compound, space group, system, functional, remark, result, expt.
TiN (100) [Fm-3m]/NbPd3 (001) [I4/mmm] junction, -, -, r²SCAN+rVV10, -, interface separation energy 2.69 J/m^2; shortest film–substrate distance 2.08 Å; work function difference (film minus the substrate) -1.92 eV, -
orthorhombic Hf2LaLiN4, "Cmcm, no. 63", -, r²SCAN, -, hole mass parallel to the c-axis 0.44 mₑ; hole effective mass along the a axis 2.1 mₑ; hole effective mass along the b axis 4.6 mₑ, -
RuAsSe, Pc, -, r²SCAN+rVV10, -, average volume per atom 18 A^3/atom, -
CuZrO3, Pnma, -, r²SCAN, -, largest altermagnetic splitting between spin-up and spin-down bands 0.13 eV; average altermagnetic spin splitting 0.022 eV; altermagnetic (AM) stabilisation energy ΔE = min(E_non-AM) − min(EAM) 2.3 meV per magnetic atom, -
orthorhombic Br5PbRbTl2, "Immm, no. 71", -, r²SCAN+rVV10 shifted to the HSE06 gap, -, index of refraction for a-polarized light (589 nm) 2.16; refractive index n along [010] at λ = 589 nm 2.12; refractive index along the c axis at 589 nm 2.24, -
CsLi2TeCl, I4mm, -, HSE06+BSE, -, lowest direct exciton binding energy 0.704 eV; refractive index n at 589 nm with electron-hole interaction 2.183, -
ScHfRhPt, F-43m, -, r²SCAN, "metallic, and in good metals electrons carry most of the heat", Pugh ratio (K/G) 4.20; longitudinal sound velocity 4.25 km s⁻¹; transverse sound velocity 1.81 km s⁻¹; average elastic wave velocity vm 2.04 km s⁻¹; characteristic Debye temperature Θ 235 K; amorphous limit of the lattice thermal conductivity 0.65 W/mK, -
triclinic C16H10Fe4O12S4, "P-1, no. 2", -, r²SCAN + SOC, -, spin splitting ΔEVB 0.00 meV; valence-band spin-splitting strength αv 0.00 eV Å; spin splitting ΔCB 0.00 meV; spin-splitting coefficient αCB 0.00 eV Å, -
tetragonal CdCr2NdO8, "I-4m2, no. 119", -, r²SCAN+U, -, me* 1.80 mₑ, -
monoclinic CoRbSe2, "C2/c, no. 15", -, PBEsol, -, density of states within about 0.4 eV of the Fermi energy 0.863 states/eV per atom; largest single-site spin moment (m_max) 1.037 μ_B, -
tetragonal B2Ru5Ta2Zn, "P4/mbm, no. 127", -, r²SCAN, -, unscreened Drude ħω_p 3.63 eV; minimum unscreened plasma energy over polarizations 2.39 eV; lowest plasmon energy 9.68 eV; αs (opaque sample) 47 %; T_vis of a 10 nm film 17 %; hyperbolic window width 0.00 eV, -
cubic C2MgO6Sc6, "Fm-3m, no. 225", -, "a learned potential, quasi-harmonic to first order, on a structure that the potential relaxed and DFT didn't", -, "MLIP-predicted CLTE at T = 300 K, averaged over the three axes 9.1 ×10⁻⁶ K⁻¹; mean αL (ML potential, 300–1000 K) 10.6 ×10⁻⁶ K⁻¹; MLIP-predicted mode-averaged Gruneisen parameter at T = 300 K 1.77; (∂P/∂T)_V at 300 K from a machine-learned interatomic potential 4.76 MPa/K; MLIP-predicted coefficient of thermal expansion αa at 300 K 9.1 ×10⁻⁶ K⁻¹; b-axis CTE at 300 K (ML potential) 9.1 ×10⁻⁶ K⁻¹", -
orthorhombic InNb3, "Cmcm, no. 63", -, r²SCAN, -, formation energy from the elements -0.1 eV/atom, -
P63/mmc V2AlC(0001) on R3m InGaZnO4(11-20), -, -, r²SCAN+rVV10, this method failed a lab check: work of separation, interface separation energy 3.34 J/m^2, -
tetragonal CuRu2Ti3, "P4/mmm, no. 123", -, PET-MAD-S 1.6 (machine-learned potential), without LO-TO splitting, ω_max(Γ) 280 cm⁻¹, -
tetragonal As2HfSc, "I4_1/amd, no. 141", -, r²SCAN, -, elastic tensor component C11 272 GPa; elastic tensor component C12 35.7 GPa; elastic tensor component C13 35.8 GPa; elastic tensor component C33 258 GPa; elastic tensor component C44 49.9 GPa; elastic tensor component C66 52.6 GPa, -
tetragonal BaK2Np2S7, "I4/mmm, no. 139", -, r²SCAN+rVV10, -, average volume per atom 29 A^3/atom, -
LaB6 (111) [Pm-3m]/ThP (100) [Fm-3m] junction, -, -, r²SCAN+rVV10, -, interface separation energy 1.27 J/m^2; shortest film–substrate distance 2.09 Å; work function difference (film minus the substrate) 1.16 eV, -
monoclinic Au4Sb2Sr3, "C2/m, no. 12", -, r²SCAN+rVV10, -, real permittivity ε′ at 633 nm 12; Im(ε) at 633 nm 18, -
amorphous Sn38Zn36Ga26 oxide, -, -, r²SCAN+rVV10, a learned potential made the glass, Cahill-Pohl minimum thermal conductivity at 300 K 0.99 W/mK; high-temperature k_min from the Cahill model 1.1 W/mK; vL 5.29 km s⁻¹; shear sound velocity 2.68 km s⁻¹, -
BaMnH2Cl8, C2/m, -, r²SCAN+U+rVV10, -, total magnetic moment per atom 0.0 μB per atom, -
tetragonal InPS4, "I-4, no. 82", on the r2SCAN structure, PBE0, -, computed minimum direct band gap 4.33 eV, band gap 3.44 eV
monoclinic CrGeRbSe3, "P2_1/m, no. 11", -, r²SCAN+rVV10, -, total magnetic moment per atom 0.5 μB per atom, -
rhombohedral IrOSc3, "R-3c, no. 167", -, r²SCAN, -, λ at the reflectance dip 590 nm; R at the reflectance dip 35 %, -
hexagonal Ir2Mg5, "P6_3/mmc, no. 194", -, r²SCAN, -, "per-atom electron population of the occupied Ir(5d) states 8.8; iridium 5d band centre (filled states only, Fermi level at zero) -2.16 eV", -
monoclinic AgAuIn5Pd5, "Cm, no. 8", -1% biaxial strain in the (100) plane, PBEsol, -, average volume per atom 20 A^3/atom, -
face-centered cubic Au, -, -, LAK, -, lattice parameter a 4.254 Å, a = 4.08 Å (fcc)
Nb2VW2Mo4, C2/m, -, r²SCAN, -, "per-atom electron population of the occupied Mo(4d) states 5.2; molybdenum 4d band centre (filled states only, Fermi level at zero) -2.56 eV", -
phase III NO3Tl, -, (111) facet, r²SCAN, -, γ_surf 0.1 J/m^2, -
tetragonal SbSn2Y4, "I-42d, no. 122", -, r²SCAN, -, "per-atom electron population of the occupied Sb(5s) states 1.5; antimony 5s band centre (filled states only, Fermi level at zero) -9.90 eV; per-atom electron population of the occupied Sb(5p) states 3.8; antimony 5p band centre (filled states only, Fermi level at zero) -3.07 eV", -
monoclinic Br6CuKTi, "C2, no. 5", -, HSE06, -, computed minimum direct band gap 1.87 eV; computed Eg^SOC 1.81 eV, -
Tb6PuO12, R-3, -, r²SCAN, -, net moment of the non-4f electrons 2 μB per formula unit; magnetization excluding 4f moments 0.087 T, -